monoclinic C₂H₄N₂O₂ in P2₁/c, monoclinic; r2SCAN+rVV10; average volume per atom 8.7 Å³ per atom [experiment: volume = 9.66 Å³/atom (293 K, diffraction)]
monoclinic ordered WTiSi₁.₅Ge₀.₅ in Pm, monoclinic; PBEsol; N(E) within ~0.2 eV of EF 0.437 states/eV per atom; shear modulus (VRH average) 89.84 GPa; Hill-averaged Young's modulus 230.9 GPa; Voigt-Reuss-Hill Poisson ratio ν_VRH 0.285; speed of sound (longitudinal, polycrystalline) 5.866 km/s; aggregate shear-wave velocity VS 3.216 km/s
Ta4W5 in P-3m1; r²SCAN; average volume per atom 16.7 Å³ per atom
orthorhombic Ba₂PdO₃ in Immm, orthorhombic, holes; r2SCAN+SOC (remark: The undoped crystal's own electrons and holes change the coefficient by 10 μV/K or more up to 10¹⁸ per cm³ at 300 K, up to 10²⁰ at 600 K and up to 10²⁰ at 900 K, and the second set's often at heavier doping and lower temperature too. Those values, of which some even have their sign reversed, hang on the gap, and on giving electrons and holes the same relaxation time. r2SCAN usually makes a gap too narrow. HSE06 gives these bands a gap of 1.70 eV); (PF/τ)_max (300 K) 8.9 ×10¹⁰ W/(m K² s); (PF/τ)_max (600 K) 18 ×10¹⁰ W/(m K² s); (PF/τ)_max (900 K) 32 ×10¹⁰ W/(m K² s)
Mg3MnNi2 in Fd-3m; r2SCAN+SOC; orbital magnetic moment of manganese with spins along the a axis 0.010 μB; orbital magnetic moment of nickel with spins along the a axis 0.024 μB
Ca3Al3TaSi2O14 in P321; a hybrid's calculation of manganese's light (HSE06 ΔSCF on r2SCAN+U's structure, scaled to measurement); Eem(Mn²⁺) 2.048 eV
monoclinic AgZnAl₂ in P2/m, monoclinic; r²SCAN; plasma frequency 8.67 eV; root-mean-square Fermi velocity 12.5 ×10⁵ m/s; product of electrical resistivity ρ and carrier mean free path λ 8.49 ×10⁻¹⁶ Ω m²; lowest plasma frequency ωp 7.26 eV; maximum Drude plasma frequency 9.31 eV; best-axis ρλ 7.52 ×10⁻¹⁶ Ω m²
(10-11) α-NaFeO₂ surface in R-3m, rhombohedral, outermost layer a half-occupied layer of Na, subsurface O; r2SCAN+U; occupied surface-state energy relative to the VBM 0.78 eV; scalar surface stress ½ Tr f (positive if tensile) 1.1 N/m
hexagonal PaNi₂H₆ in P6/mmm, hexagonal; r²SCAN; mean Pa Bader volume 19.9 Å^3; mean Ni Bader volume 10.9 Å^3; mean H Bader volume 4.4 Å^3
ScAlN₂(110) [wurtzite (10-10)] with an AlInAs₂(100) [zincblende (110)] overlayer, coincidence cell 4; r2SCAN+rVV10 with HSE06 band edges; hole barrier from the film into the substrate 1.86 eV; electron barrier from the substrate into the film -0.956 eV
tetragonal Ca₂Ir₃PdSi₄ in P-4m2, tetragonal; r²SCAN; real part of the dielectric constant at a wavelength of 633 nm -11; ε″(633 nm) 14
MoCrIr6 in P4/mmm; r²SCAN; net magnetization 0.28 μB per atom
beta-MoGe₂, uniaxial [001] strain of +1.6%, laterally clamped; r²SCAN; N(E) within ~0.2 eV of EF 0.191 states/eV per atom; mean Fermi speed 4.095 10⁵ m/s; strain energy Es 4.400 meV atom⁻¹; axial stress under uniaxial loading (tensile positive) 5.475 GPa
CaGeN2 in I-42d; HSE06+D3; calculated min. direct gap 4.26 eV; ρ 4.62 g/cm^3; formation energy with respect to competing phases -149 meV atom⁻¹
Cs3RbMn2Br9 in P-3m1; r2SCAN+U+rVV10; first-neighbor distance r(Mn–Br) 2.55 Å; first-neighbor distance r(Rb–Br) 3.25 Å; first-neighbor distance r(Cs–Br) 3.74 Å
orthorhombic Ca₄MgS₅ in Immm, orthorhombic, electron transport; r2SCAN+SOC; S at carrier concentration 1e+18 cm⁻³ and T = 600 K -597 μV K⁻¹; S at carrier concentration 1e+19 cm⁻³ and T = 600 K -400 μV K⁻¹; S at carrier concentration 1e+20 cm⁻³ and T = 600 K -210 μV K⁻¹; S at carrier concentration 1e+21 cm⁻³ and T = 600 K -67 μV K⁻¹
tetragonal CoNiZn₂ in P4/mmm, tetragonal; r²SCAN; mean Bader effective charge QB of Co -0.08 e; mean Bader effective charge QB of Ni -0.26 e; mean Bader effective charge QB of Zn 0.17 e
monoclinic LaTaO₄ in P2₁/c, monoclinic; r²SCAN; cohesive energy with SOC 7.20 eV per atom
WPt2Cu in P4/mmm, +1.5% biaxial strain in the (100) plane; HSE06; average volume per atom 14.7 Å³ per atom
hexagonal AlB in P-6m2, hexagonal; r²SCAN; formation energy -0.02 eV per atom
trigonal Bi₂SnO₆ in P312, trigonal; HSE06; calculated min. direct gap 2.34 eV
rhombohedral Fe(H₂PO₄)₃ in R-3c, rhombohedral; r2SCAN+SOC; magnetocrystalline anisotropy energy per unit volume -0.039 MJ/m³; magnetocrystalline energy -0.066 meV per magnetic atom
tetragonal BeMgGe₂As₄ in I-42m, tetragonal; PET-OMat-S (machine-learned potential) (remark: without LO-TO splitting); highest Γ-point phonon frequency 504 1/cm
Sc2Ag2In in P4/mbm; r²SCAN; λ_dip (reflectance) 400 nm; reflectivity at the dip wavelength 42 %
monoclinic AgZnGaS₃ in Cm, monoclinic, V_{Ga} center; r2SCAN with HSE06 band edges; charge-state transition level (-2/-3) referenced to the VBM 1.66 eV; charge-state transition level (-2/-3) under the CBM 0.27 eV
orthorhombic La₂Cu₂O₅ in Pbam, orthorhombic, -1.6% (100) biaxial strain; r2SCAN+SOC; N(E) within ~0.4 eV of EF 0.241 states/eV per atom
monoclinic LaCuMgTe₃ in P2₁/m, monoclinic; r2SCAN+rVV10; calculated min. direct gap 0.71 eV; calculated band gap including spin-orbit coupling 0.53 eV
orthorhombic CsEuAt₃ in Cmcm, orthorhombic; r2SCAN+rVV10; At 6p orbital occupancy per atom 5.4; VBM-referenced center of mass of the occupied At 6p partial DOS -3.26 eV
(0 0 1) inverse perovskite Sr₃GeO surface in Pnma, orthorhombic, film thickness 14.1 Å; PBEsol (remark: doubtful: the cell's symmetry or starting geometry may have kept it from a lower structure); mean NN distance 2.625 Å
Sr₅(AsO₄)₃F apatite; r²SCAN; E(VB) − E(VB−1) 0.00 eV
rhombohedral Li₂PaPt₂ in R-3m, rhombohedral; r²SCAN; Pa 6d PDOS at EF (states/eV/Pa atom) 0.88; Pa 5f PDOS at EF (states/eV/Pa atom) 1.39; Pt 5d PDOS at EF (states/eV/Pt atom) 0.10
tetragonal TiCuAg in P4/nmm, tetragonal; r²SCAN; zz component of the Ti electric-field-gradient tensor in its principal axis system 0.94 ×10²¹ V/m²; titanium electric field gradient (EFG) asymmetry parameter 0.00; size of the Ti NMR quadrupolar coupling CQ 5.63 MHz; maximum titanium nuclear quadrupole resonance (NQR) frequency 1.21 MHz; zz component of the Cu electric-field-gradient tensor in its principal axis system -2.91 ×10²¹ V/m²; copper electric field gradient (EFG) asymmetry parameter 0.00